[derived from displacements and Berry phases for the dielectric response (r2SCAN+U)] SnFeLaSrO6 (space group No. 4): mean wavenumber of the polar vibrational modes = 182 1/cm
[r2SCAN+U] CoNa3F7 (space group No. 8): energy above the ground-state hull = 61 meV atom⁻¹, calculated density = 3.11 g/cc
[r2SCAN+rVV10] SrLiKBr4 (space group No. 11): average electron effective mass = 0.38 m0
[G0W0 from r2SCAN] lime (calcium oxide), start: r²SCAN: lowest direct QP gap from one-shot GW starting from r2SCAN = 6.90 eV, G₀W₀/r²SCAN gap difference Eg(direct) − Eg(fundamental) = 0.45 eV [expt.: smallest direct gap 7.08 eV (assigned to Γ though others put the least direct gap at X, at an unstated temperature)]